crystal  space group  system  functional  remark  result  lab value
rock-salt lead selenide  -  -  HSE06  -  a 6.171 Å; density 8.087 g/cm^3; ⟨dNN⟩ 3.086 Å; min. Pb–1NN distance 3.086 Å; maximum distance from Pb to its first-shell neighbors 3.086 Å  a = 6.12 Å (cF8), density 8.1 g/cm³ (clausthalite, cubic, single crystal)
SnTi2Hf2S10  C2/m  biaxially strained by +2.4% in the (100) plane  r²SCAN+D3(BJ)  -  a 21.56 Å; cell length b 3.632 Å; cell parameter along the c axis 8.674 Å; density 4.503 g/cm^3; ⟨dNN⟩ 2.468 Å; min. Ti–1NN distance 2.387 Å  -
SnMgSrSe4  Fdd2  -  AM05  -  a 21.768 Å; cell length b 22.066 Å; cell parameter along the c axis 13.396 Å  a = 21.76, b = 21.858, c = 13.406 Å (293 K, diffraction, on the paper's own axes)
β-Y2NCl3  -  chlorine-site bromine (site 2 of 3), 1 of 18 replaced  r²SCAN  -  a 16.07 Å; cell length b 3.824 Å; cell parameter along the c axis 10.67 Å; average bond length at the dopant site (3 nearest neighbors) 2.927 Å; change in average atomic volume 2.170 %  -
Rh2Lu Laves phase  -  -  BEEF-vdW  -  a 7.513 Å  a = 7.422 Å (diffraction)
1T-niobium diselenide  P-3m1  niobium-site lead, with 11.1% lead  r²SCAN+rVV10  -  a 3.601 Å; cell parameter along the c axis 6.130 Å; average bond length at the dopant site (6 nearest neighbors) 2.797 Å; change in average atomic volume 3.852 %  -
orthorhombic tungsten monoboride  -  -  r²SCAN  -  a 3.161 Å; cell length b 8.450 Å; cell parameter along the c axis 3.098 Å; density 15.62 g/cm^3; ⟨dNN⟩ 2.094 Å; min. W–1NN distance 2.322 Å  a = 3.19 Å (oC8, on the paper's own axes), density 16 g/cm³ (β)
HfZrO2Se2  Pmm2  at 5 GPa  PBEsol  -  a 3.881 Å; cell length b 3.889 Å; cell parameter along the c axis 7.420 Å; density 6.816 g/cm^3; ⟨dNN⟩ 2.192 Å; min. Se–1NN distance 2.640 Å  -
D03 GaFe3  Fm-3m  -  AM05  -  a 5.660 Å  a = 5.812 Å
B32 InLi  -  -  PBE+D3  -  a 6.750 Å  a = 6.792 Å (NaTl type, 300 K)
NiPSe3  C2/m  Si substituting for P, 1 in 6  r²SCAN+rVV10  not the ground state  a 6.131 Å; cell length b 10.62 Å; cell parameter along the c axis 6.899 Å; average bond length at the dopant site (4 nearest neighbors) 2.242 Å; change in average atomic volume -0.564 %  -
Sn3Si6C  Imm2  biaxially strained by +0.5% in the (001) plane  r²SCAN  -  a 3.926 Å; cell length b 3.948 Å; cell parameter along the c axis 28.23 Å; density 4.073 g/cm^3; ⟨dNN⟩ 2.350 Å; min. Sn–1NN distance 2.309 Å  -